DFT results

Crystal & Symmetry & Case & experimental value & Method & Remark & Result \\
\hline
La3Zn2Al & P4/mmm & - & - & SG4 & - & density of states within about 0.2 eV of the Fermi level 0.999 states/eV per atom \\
Sr₃(BO₃)₂ (strontium orthoborate) & R-3c, rhombohedral & - & - & r²SCAN+rVV10 & - & density 4.33 g/cm³; energy above competing phases -87 meV/atom; cohesive energy 6.38 eV/atom \\
tetragonal GeO₂(100)/cubic CsH(100) stack & - & - & - & r²SCAN+rVV10 & - & work of separation 0.415 J/m²; shortest distance across 3.07 Å; interface dipole 2.37 eV \\
AlAs (aluminium arsenide) & - & Pdᵢ migration, zinc-blende, neutral charge state & - & RPA+ on r²SCAN's orbitals & The lowest form's or the saddle's largest moves, in the smaller cell and then in HSE06, add up to over 0.8 Å, so HSE06's value is less sure & migration barrier (in all three dimensions) 0.13 eV \\
VO(AsO4) & P21/c & - & - & r²SCAN+rVV10 & - & mean on site force constant (V) 602 N/m; mean on site force constant (As) 728 N/m; mean on site force constant (O) 290 N/m \\
LiCoF₄ & I4₁md, tetragonal & - & LiCoF4 (P21/c): ordered moment 3.62 μB (for Co, 2 K, neutron powder diffraction) & r²SCAN+U & - & largest atomic moment 3.10 μB; magnetisation 0.00 T; lead of parallel spins over the best other order -34 meV per magnetic atom \\
MgBi₂ZrO₆ & R-3, rhombohedral & - & - & optB88-vdW & - & volume 13.7 Å³/atom \\
Ag₃B₆O₁₀I & Pnma, orthorhombic & - & - & r²SCAN + SOC & - & valence spin splitting 0.00 meV; valence spin splitting coefficient α 0.00 eV Å; conduction spin splitting 0.00 meV; conduction spin splitting coefficient α 0.00 eV Å \\
Sc5Mg4Al & P4/mmm & - & - & DFT-r2SCAN & - & formation energy -0.13 eV/atom \\
Hg₂P₂O₇·2H₂O & P-1, triclinic & native Hg interstitial & - & r²SCAN with HSE06 band edges & further charges may be stable & relaxation energy (electron capture at charge +1) 1.55 eV; mean phonon energy (electron capture at charge +1) 41 meV; classical barrier to nonradiative capture (electron capture at charge +1) 0.09 eV; emission width at 300 K (electron capture at charge +1) 0.73 eV \\
Al substituting for Ge at the NiGe(010)/Ge(001) interface & - & areal density 0.78 × 10¹⁴ cm⁻² & - & DFT-r2SCAN & the Fermi level reaches a band edge; an idealized interface; this method failed its lab check & shift of the electron barrier (doped less clean) 0.00 eV \\
Fr₂Cu₃SnF₁₂ & R-3m, rhombohedral & - & - & DFT-r2SCAN & - & sizes of spin moments (with spin-orbit coupling, Cu) 0.75 μB; net spin moment (with spin-orbit coupling) 1.00 μB per formula unit \\
Ta2Ni on Si(001) & - & - & - & r²SCAN with HSE06 band edges & this method failed its lab check & electron barrier 0.47 eV; hole barrier 0.65 eV \\
Na2CdSiO4 & Pc & - & - & G0W0 with spin-orbit coupling & - & calculated band gap 5.35 eV \\
Ag₂VO₂(AsO₄) & P-1, triclinic & Mo-on-As substitution, in the growth limit that most favours this defect & - & r²SCAN with HSE06 band edges & - & formation energy with Fermi level in mid gap 0.59 eV \\
Ga₄SiGeS₂ & I-4, tetragonal & - & - & MACE-MPA-0 (machine-learned potential) & - & volume 22.3 Å³/atom \\